At the DFT-r2SCAN level, Ba₂Mg₃Zn₄ in Cmce shows a ΔE_f of -0.08 eV per atom. At the r2SCAN+U level, Ac2TiVO6 in P21/c shows an Ac-site V_zz of -17.7 ×10²¹ V/m², an asymmetry parameter of the electric field gradient at Ac of 0.05, a Ti-site V_zz of -0.37 ×10²¹ V/m², an asymmetry parameter of the electric field gradient at Ti of 0.59, an unsigned quadrupole coupling constant (QCC) of Ti of 2.23 MHz and a highest NQR transition frequency for Ti of 0.461 MHz. At the r2SCAN+rVV10 level, SrCaZnBi2 in Cmc21 (at 600 K) shows a lattice thermal conductivity (κ_l) along [100] of 0.94 W/(m K), a lattice thermal conductivity along the b axis of 0.62 W/(m K) and a κ_L,c of 0.53 W/(m K). According to DFT-r2SCAN, Co₃RuSb₈ in P2/m has a lightness (L*) of 78, a CIELAB a* of -2, a b* of -2 and a colour coordinate C* (CIELAB) of 3. At the r2SCAN+U+rVV10 level, C6H12MnO14P2 in P-1 shows a Bader partial charge averaged over Mn sites of 1.64 e, a Bader partial charge averaged over H sites of 0.47 e, a Bader partial charge averaged over C sites of 0.73 e, a Bader partial charge averaged over P sites of 3.87 e and a Bader partial charge averaged over O sites of -1.39 e. At the r2SCAN+rVV10 level, C₂H₁₂Cl₂N₈O₁₀Sr in P-1 shows a calculated band-gap energy of 5.22 eV. At the DFT-r2SCAN level, La₃Ga₈Al₃ in Immm shows a Bader partial charge averaged over La sites of 1.32 e, a Bader partial charge averaged over Ga sites of -0.63 e and a Bader partial charge averaged over Al sites of 0.36 e. Measurements on PdSe2 (Pbca) find a band gap of 0.5 eV (layered pentagonal, optical transmission and reflection). According to r2SCAN+rVV10, orthorhombic PdSe2 in Pbca has a calculated band-gap energy of 0.00 eV. According to DFT-PBEsol, Na₂LiCoH₆ in Fm-3m has a calculated band-gap energy of 1.80 eV. At the DFT-HSE06 level, Al substituting for Si in Y3Si2 in P4/mbm (25% Al) shows an average DOS within approximately ±0.4 eV of the Fermi level of 0.623 states/eV per atom. According to DFT-r2SCAN, Ni6AlSn in Fm-3m has a largest atom-resolved magnetic moment of 0.25 μB, a saturation magnetic polarisation J_s of 0.15 T, a modulus of the electron spin polarization P(E_F) of 54 % and an energy of the lowest non-ferromagnetic order relative to the ferromagnetic state of 11 meV per magnetic atom. According to r2SCAN+U, BiMnRuO₆ in P4₂nm has an average atomic basin volume of bismuth from Bader analysis of 14.1 Å^3, an average atomic basin volume of manganese from Bader analysis of 7.9 Å^3, an average atomic basin volume of ruthenium from Bader analysis of 10.4 Å^3 and an average atomic basin volume of oxygen from Bader analysis of 12.4 Å^3. At the r2SCAN+rVV10 with HSE06 band edges level, Ni on Li's site in LiAlTe2 in I-42d (remark: further charges may be stable) shows a number of unpaired electrons (q = +1) of 2, a number of unpaired electrons (q = 0) of 1 and a number of unpaired electrons (q = -1) of 0.00. According to DFT-r2SCAN, ScZr₃Ru₄ in R-3m has an ε″ (interband, 0.5 eV) of 13, an ε″ (interband, 0.75 eV) of 18, an ε″ (interband, 1 eV) of 13, an ε″ (interband, 1.25 eV) of 21, an ε″ (interband, 1.5 eV) of 28 and an ε″ (interband, 2 eV) of 21. At the r2SCAN+rVV10 level, CrGeSe3 in R-3 (at 300 K) shows an a-axis κ_ph within one 100 nm crystallite of 8.4 W/(m K), a lattice thermal conductivity κ_L of an individual 100 nm crystallite along the b axis of 8.4 W/(m K) and an intragranular κ_lat along the c axis (grain size 100 nm) of 0.81 W/(m K). At the DFT-r2SCAN level, MgTiAgAu in F-43m shows a C_abs/V of a small sphere in water (400–700 nm) of 19 μm²/μm³ and a C_abs/V of a small sphere in water (700–1350 nm) of 6.7 μm²/μm³. At the HSE06, of the electrons alone, at long wavelengths level, BaCdTi₂O₆ in Fm-3m shows a Δn of 0.000 and a refractive index of 2.401. At the r2SCAN+U level, BiFe₂GaO₆ in C2/c shows an E_above_hull of 119 meV/atom, a ρ_calc of 5.87 g/cm^3 and a formation energy with SOC of -1.577 eV per atom. According to DFT-r2SCAN, LaPt₃Ge in Cmcm has an intensity reflection coefficient at 450 nm of 49 %, an intensity reflection coefficient at 550 nm of 48 %, an intensity reflection coefficient at 633 nm of 51 % and an intensity reflection coefficient at 650 nm of 53 %. According to DFT-r2SCAN, ScHfCo₂ in Fm-3m has an ε″ (interband, 0.5 eV) of 4.3, an ε″ (interband, 0.75 eV) of 3.4, an ε″ (interband, 1 eV) of 3.9, an ε″ (interband, 1.25 eV) of 9.0, an ε″ (interband, 1.5 eV) of 13 and an ε″ (interband, 2 eV) of 13. According to r2SCAN+rVV10, a-Sb₂₅Ge₁₃Se₃₇Te₂₅ (remark: a learned potential made the glass) has a Born effective charge averaged over Ge atoms of 2.47 e, a Born effective charge averaged over Sb atoms of 3.02 e, a Born effective charge averaged over Se atoms of -2.01 e and a Born effective charge averaged over Te atoms of -1.37 e. According to DFT-r2SCAN, TaW7 in C2/m (+0.8% uniaxial strain along [100]) has a cell length a of 5.554 Å, a b of 8.983 Å, a c-axis lattice parameter of 5.265 Å, a ρ_calc of 18.85 g/cm^3, an avg. NN distance r_NN of 2.745 Å and a min. W–1NN distance of 2.742 Å. At the DFT-r2SCAN level, Ca₃AsN in Pnma shows an optical dielectric constant of 7.37, an ε_ionic of 17.3, a refractive index of 2.72, a Δn of 0.012, a sub-bandgap reflectance of 0.213 and a clamped-ion polarisability of 17.3 Å³ per formula unit. As measured, ZrO2 (tetragonal, P42/nmc) has a smallest direct gap of 5.87 eV (film, nanostructure, 5 nm layers in Al2O3 nanolaminate, Al2O3 absorption subtracted, optical transmission and reflection). According to PBEsol0, ZrO₂ in P4₂/nmc (shear strain of +4.5% between the [100] and [001] directions) has a calculated min. direct gap of 6.512 eV. According to MACE-MPA-0 (machine-learned potential), Hf2TiCrN4 in Cmmm has a V/N of 10.6 Å3/atom. At the DFT-r2SCAN level, HgPdP2O7 in C2/c (at 300 K) shows an upper cut-off frequency enclosing 50% of the integrated spectral thermal conductivity κ(ω) for 100 nm grains of 57 cm^-1. At the vdW-DF3-opt1 level, CsCaLaCl₆ in P312 shows a V/N of 35.2 Å3/atom. According to r2SCAN+rVV10, Rb₂AgNbS₄ in Fddd has a calculated minimum direct energy gap of 2.48 eV. At the r2SCAN+U level, MgNiCo₂O₆ in P-1 shows a calculated rate of change of the minimum vertical gap with the natural logarithm of volume of 2.81 eV, a logarithmic volume derivative of the magnetic moment of 0.71 and a K of 98.3 GPa. At the Meep, on r2SCAN+rVV10 with the gap of HSE06 level, CaZn₃Sb₈O₁₆ in P2 shows a wire grid polarizer contrast ratio at 193 nm of 30.4 dB and a WGP transmission T (λ = 193 nm) of 29 %. According to DFT-PBEsol, Pd2CuAl3 in P-3m1 has an average DOS within approximately ±0.2 eV of the Fermi level of 0.212 states/eV per atom, a direction-averaged Drude plasma frequency of 6.753 eV, an intraband plasma energy for polarisation parallel to the basal plane of 7.202 eV, an unscreened plasma frequency along c of 5.752 eV, a direction-averaged ρλ of 11.72 10⁻¹⁶ Ω m² and a resistivity–mean free path product in the basal plane of 10.33 10⁻¹⁶ Ω m². At the DFT-r2SCAN level, TaO in R-3m shows a minimum optical phonon frequency ω_min at the Γ point (imaginary modes negative) of 190.2 cm^-1.